Laboratory data

Q: What unit-cell volume has been measured for Te3Cl2 (P21/c, 20 atoms per cell, diffraction)?
A: 605.3 Å³.

Task: give the experimental result for NaF (fcc, Fm-3m, Z = 4, 298 K).
Answer: unit-cell volume 98.83 Å³